Calculated properties

We ran PET-OMat-S+D3(BJ) (machine-learned potential) on zinc-blende AlP in F-43m and found that its average lattice thermal conductivity at 300 K is 95.29 W/mK and its average lattice thermal conductivity of the isotopically pure crystal at 300 K is 95.29 W/mK. In experiments on AlP (F-43m), the thermal conductivity is 90 W/(m K) (zincblende, 298 K). When NaLi2Sb in Fm-3m is calculated with PET-OMat-S (machine-learned potential), the average lattice thermal conductivity at 300 K is 3.375 W/mK and the average lattice thermal conductivity of the isotopically pure crystal at 300 K is 3.451 W/mK. We ran DFT-PBEsol on cubic SeZn and found that its average lattice thermal conductivity at 300 K is 19.07 W/mK and its average lattice thermal conductivity of the isotopically pure crystal at 300 K is 20.05 W/mK. Measurements on SeZn (F-43m) find a thermal conductivity of 18 W/(m K) (300 K, CVD material). We ran PET-OMat-S+D3(BJ) (machine-learned potential) on marcasite-type FeSe2 in Pnnm and found that its average lattice thermal conductivity at 300 K is 33.18 W/mK and its average lattice thermal conductivity of the isotopically pure crystal at 300 K is 39.93 W/mK. In the lab, it shows a thermal conductivity of 7.96 W/(m K) (polycrystal, 99.7% dense, 300 K, less the electrons' part, laser flash). When zinc-blende AsGa in F-43m is calculated with DFT-PBEsol, the average lattice thermal conductivity at 300 K is 35.56 W/mK. Measurements on AsGa (F-43m) find a thermal conductivity of 0.46 W/(cm K), or 46 W/(m K) (high resistivity). We ran PET-MAD-S 1.6 (machine-learned potential) on NaCl-type BaSe and found that its average lattice thermal conductivity at 300 K is 9.258 W/mK and its average lattice thermal conductivity of the isotopically pure crystal at 300 K is 9.519 W/mK. When CuNaO2 in C2/m is calculated with PET-OMAD-S (machine-learned potential), the average lattice thermal conductivity at 300 K is 13.69 W/mK and the average lattice thermal conductivity of the isotopically pure crystal at 300 K is 13.78 W/mK. When Ca2PI in R-3m is calculated with PET-OMat-S+D3(BJ) (machine-learned potential), the average lattice thermal conductivity at 300 K is 3.301 W/mK, the in-plane (⊥ c) lattice thermal conductivity at 300 K is 3.780 W/mK, the lattice thermal conductivity in the c direction at 300 K is 2.342 W/mK and the average lattice thermal conductivity of the isotopically pure crystal at 300 K is 3.316 W/mK. When Be2MgN2 in P-3m1 (at 4.5 gigapascals) is calculated with PET-MAD-S 1.6 (machine-learned potential), the average lattice thermal conductivity at 300 K is 44.48 W/mK, the in-plane (⊥ c) lattice thermal conductivity at 300 K is 51.30 W/mK, the lattice thermal conductivity in the c direction at 300 K is 30.82 W/mK and the average lattice thermal conductivity of the isotopically pure crystal at 300 K is 47.00 W/mK. We ran PET-MAD-S 1.6 (machine-learned potential) on antifluorite Li2Se in Fm-3m and found that its average lattice thermal conductivity at 300 K is 11.32 W/mK and its average lattice thermal conductivity of the isotopically pure crystal at 300 K is 12.38 W/mK. We ran PET-OMat-S (machine-learned potential) on rhombohedral LaAlO3 in R-3c and found that its average lattice thermal conductivity at 300 K is 6.881 W/mK, its in-plane (⊥ c) lattice thermal conductivity at 300 K is 6.211 W/mK, its lattice thermal conductivity in the c direction at 300 K is 8.222 W/mK and its average lattice thermal conductivity of the isotopically pure crystal at 300 K is 6.887 W/mK. Experimentally, it has a thermal conductivity of 11.5 W/(m K) (295 K, dc heated bar) and a thermal conductivity of 0.32 W/(cm K) (single crystal, substrate at superconducting YBCO bolometer operating temperature). We ran PET-OMat-S (machine-learned potential) on AlAs2Ga2P in I-4m2 (remark: doubtful) and found that its average lattice thermal conductivity at 300 K is 33.68 W/mK, its in-plane (⊥ c) lattice thermal conductivity at 300 K is 37.94 W/mK and its average lattice thermal conductivity of the isotopically pure crystal at 300 K is 34.36 W/mK.